When Au2Ca6Cs2PbSb3 in P4mm, no. 99 (element: Cs) is calculated with r2SCAN+rVV10, harmonic, the ratio of the lowest phonon gap's upper edge to its lower (1 if there is no gap) by r2SCAN is 1.1, the zero-point energy by r2SCAN is 19.5 meV per atom, the vibrational entropy at 298 K by r2SCAN is 665 J/(mol K), the mean frequency of Cs's vibrations by r2SCAN is 50 cm⁻¹, the mean force constant of Cs by r2SCAN is 21 N/m and the root-mean-square displacement of Cs along one axis at 0 K by r2SCAN is 0.0523 Å.

We ran DFT-r2SCAN on CoHoSn in Pnma, no. 62 and found that its energy above hull is 39 meV/atom, its states at Fermi level is 0.52 per eV per atom, its unenhanced Sommerfeld coefficient is 3.69 mJ/(mol K²), its density is 9.19 g/cm³, its net moment without 4f moments is 0.00 μB per formula unit and its formation energy with spin-orbit coupling is -0.505 eV/atom.

We ran DFT-r2SCAN on AlHf10NbSb4 in I422, no. 97 and found that its energy above hull is 50 meV/atom, its cohesive energy is 5.69 eV/atom, its states at Fermi level is 0.76 per eV per atom, its unenhanced Sommerfeld coefficient is 28.8 mJ/(mol K²), its density is 11.69 g/cm³ and its formation energy with spin-orbit coupling is -0.452 eV/atom.

When BaSn2Zn2 in P4/nmm, no. 129 is calculated with DFT-r2SCAN, the isochoric heat capacity (50 K) is 65.0 J/(mol K), the isochoric heat capacity (100 K) is 102.5 J/(mol K), the isochoric heat capacity (200 K) is 118.5 J/(mol K), the isochoric heat capacity (298 K) is 122.0 J/(mol K), the isochoric heat capacity (600 K) is 124.0 J/(mol K) and the isochoric heat capacity (1000 K) is 124.5 J/(mol K).

We ran PBEsol+DMFT on AsRhV(100) surface in Pnma, no. 62 (12.1 Å thin film) and found that its electronic heat capacity coefficient γ is 9.309 mJ/(mol K²).

When N5Ti2VZr2(110) surface in I4mm, no. 107 (4.4 Å thin film) is calculated with PBEsol+DMFT, the electronic heat capacity coefficient γ is 20.90 mJ/(mol K²).

We ran DFT-r2SCAN on AlTaTiW in F-43m, no. 216 and found that its lowest optical phonon at the zone centre (negative if imaginary) is 154.3 cm⁻¹, its mean linear thermal expansion coefficient at 300 K is 6.216 10⁻⁶/K, its mean Grüneisen parameter at 300 K is 1.510, its heat capacity at constant pressure at 300 K is 93.40 J/(mol K) and its entropy at 298.15 K is 119.84 J/(mol K).

We ran DFT-r2SCAN on grossite (Al4CaO7) and found that its isochoric heat capacity (50 K) is 16 J/(mol K), its isochoric heat capacity (100 K) is 62 J/(mol K), its isochoric heat capacity (200 K) is 146 J/(mol K), its isochoric heat capacity (298 K) is 199 J/(mol K), its isochoric heat capacity (600 K) is 265 J/(mol K) and its isochoric heat capacity (1000 K) is 286 J/(mol K). In the lab, it shows a heat capacity of 48 cal/(mol K) (298 K).

When BaO3RhSr(100) surface in C2/m, no. 12 (6.5 Å thin film) is calculated with PBEsol+DMFT, the electronic heat capacity coefficient γ is 13.254 mJ/(mol K²).

When BaF6InV in P3m1, no. 156 is calculated with r2SCAN+U, the vibrational entropy (50 K) is 44.1 J/(mol K), the vibrational entropy (100 K) is 110.7 J/(mol K), the vibrational entropy (200 K) is 216.9 J/(mol K), the vibrational entropy (298 K) is 292.5 J/(mol K), the vibrational entropy (600 K) is 440.1 J/(mol K) and the vibrational entropy (1000 K) is 552.6 J/(mol K).

When ScNiAl in Pnma is calculated with DFT-r2SCAN, the energy above hull is 0.0 meV/atom, the cohesive energy is 4.74 eV/atom, the states at Fermi level is 0.45 per eV per atom, the unenhanced Sommerfeld coefficient is 3.18 mJ/(mol K²) and the density is 4.59 g/cm³.

We ran r2SCAN+rVV10 on B2 SbTh and found that its energy above hull is 137 meV/atom, its cohesive energy is 5.52 eV/atom, its states at Fermi level is 0.52 per eV per atom, its unenhanced Sommerfeld coefficient is 2.42 mJ/(mol K²), its density is 10.23 g/cm³ and its formation energy with spin-orbit coupling is -0.947 eV/atom.

We ran DFT-r2SCAN on Al2Pd8Zr in C2/m, no. 12 and found that its energy above hull is 70 meV/atom, its cohesive energy is 4.86 eV/atom, its states at Fermi level is 0.43 per eV per atom, its unenhanced Sommerfeld coefficient is 11.2 mJ/(mol K²) and its density is 9.92 g/cm³.

We ran DFT-r2SCAN on Ir9PtV2 in P4/mmm, no. 123 and found that its energy above hull is 34 meV/atom, its cohesive energy is 6.93 eV/atom, its states at Fermi level is 0.76 per eV per atom, its unenhanced Sommerfeld coefficient is 21.4 mJ/(mol K²), its density is 19.98 g/cm³ and its formation energy with spin-orbit coupling is -0.340 eV/atom.

We ran DFT-r2SCAN on Sn3Th5 in P63/mcm, no. 193 and found that its energy above hull is 10 meV/atom, its cohesive energy is 5.49 eV/atom, its states at Fermi level is 0.55 per eV per atom, its unenhanced Sommerfeld coefficient is 10.40 mJ/(mol K²), its density is 10.06 g/cm³ and its formation energy with spin-orbit coupling is -0.568 eV/atom. Experiment gives it a formation enthalpy of -510.4 kJ/mol (298 K, direct synthesis calorimetry).

When Cr5FeTa6 in Immm, no. 71 is calculated with DFT-r2SCAN, the energy above hull is 72 meV/atom, the cohesive energy is 5.77 eV/atom, the states at Fermi level is 0.64 per eV per atom, the unenhanced Sommerfeld coefficient is 18.1 mJ/(mol K²), the density is 13.22 g/cm³ and the formation energy with spin-orbit coupling is 0.040 eV/atom.

We ran DFT-r2SCAN on Mg3NZr3 in Fd-3m, no. 227 and found that its energy above hull is 93 meV/atom, its cohesive energy is 4.36 eV/atom, its states at Fermi level is 0.68 per eV per atom, its unenhanced Sommerfeld coefficient is 11.13 mJ/(mol K²) and its density is 4.58 g/cm³.

We ran DFT-r2SCAN on Fe-doped Ni2In3 (Fe on 1/8 Ni sites) and found that its volume change on forming from the elements is -11.22 %, its heat of formation is -0.1618 eV/atom and its energy above competing phases is 0.0378 eV/atom.

When Co4Ge3PY2 in P4mm, no. 99 is calculated with DFT-r2SCAN, the energy above hull is 6 meV/atom, the cohesive energy is 4.89 eV/atom, the states at Fermi level is 0.45 per eV per atom, the unenhanced Sommerfeld coefficient is 10.7 mJ/(mol K²) and the density is 7.28 g/cm³.

When La3N3Ni2Sb2 in I4/mmm, no. 139 is calculated with PBEsol+DMFT, the electronic heat capacity coefficient γ is 5.51 mJ/(mol K²).

When C2O4Ti9 in P-3c1, no. 165 is calculated with DFT-r2SCAN, the energy above hull is 66 meV/atom, the cohesive energy is 6.39 eV/atom, the states at Fermi level is 0.45 per eV per atom, the unenhanced Sommerfeld coefficient is 15.8 mJ/(mol K²) and the density is 5.06 g/cm³.

When Ga2Ni8Sb in C2/m, no. 12 is calculated with PBEsol+DMFT, the electronic heat capacity coefficient γ is 28.93 mJ/(mol K²).

We ran DFT-r2SCAN on AuCu5Y6 in Cmmm, no. 65 and found that its energy above hull is 23 meV/atom, its cohesive energy is 4.31 eV/atom, its states at Fermi level is 0.53 per eV per atom, its unenhanced Sommerfeld coefficient is 15.1 mJ/(mol K²), its density is 6.84 g/cm³ and its formation energy with spin-orbit coupling is -0.346 eV/atom.

When CSi7 in P-43m, no. 215 is calculated with DFT-r2SCAN, the energy above hull is 261 meV/atom, the cohesive energy is 4.85 eV/atom, the states at Fermi level is 0.02 per eV per atom, the unenhanced Sommerfeld coefficient is 0.48 mJ/(mol K²) and the density is 2.50 g/cm³.

We ran PBEsol+DMFT on Bi2RhY in P4/nmm, no. 129 and found that its electronic heat capacity coefficient γ is 7.596 mJ/(mol K²).

When Mn2GaAl in P4/mmm is calculated with DFT-r2SCAN, the energy above hull is 0.0 meV/atom, the cohesive energy is 3.51 eV/atom, the states at Fermi level is 0.33 per eV per atom, the unenhanced Sommerfeld coefficient is 3.16 mJ/(mol K²) and the density is 6.14 g/cm³.

When CoO8RbRu2 in C2/m, no. 12 is calculated with r2SCAN+U, the energy above hull is 80 meV/atom, the states at Fermi level is 0.42 per eV per atom, the unenhanced Sommerfeld coefficient is 12.0 mJ/(mol K²) and the density is 4.05 g/cm³.

When GeNbRu2 in I4/mmm, no. 139 is calculated with DFT-r2SCAN, the energy above hull is 40 meV/atom, the cohesive energy is 6.10 eV/atom, the states at Fermi level is 0.41 per eV per atom, the unenhanced Sommerfeld coefficient is 3.84 mJ/(mol K²) and the density is 10.39 g/cm³.

When Co2GaGe in Fm-3m (on the lattice of Co2AlGe) is calculated with PBEsol+DMFT, the electronic heat capacity coefficient γ is 25.488 mJ/(mol K²).

We ran PBEsol+DMFT on Mn3Mo in Immm, no. 71 (biaxial ε∥ = -2.4%, (001) plane) and found that its electronic heat capacity coefficient γ is 54.68 mJ/(mol K²).

When TiCu6Zn5 in Cmmm is calculated with DFT-r2SCAN, the energy above hull is 42 meV/atom, the cohesive energy is 3.05 eV/atom, the states at Fermi level is 0.30 per eV per atom, the unenhanced Sommerfeld coefficient is 8.4 mJ/(mol K²) and the density is 8.22 g/cm³.

We ran DFT-r2SCAN on Bi2CoHf6 in P-62m, no. 189 and found that its vibrational entropy (50 K) is 54.9 J/(mol K), its vibrational entropy (100 K) is 153.9 J/(mol K), its vibrational entropy (200 K) is 289.8 J/(mol K), its vibrational entropy (298 K) is 376.2 J/(mol K), its vibrational entropy (600 K) is 530.1 J/(mol K) and its vibrational entropy (1000 K) is 644.4 J/(mol K).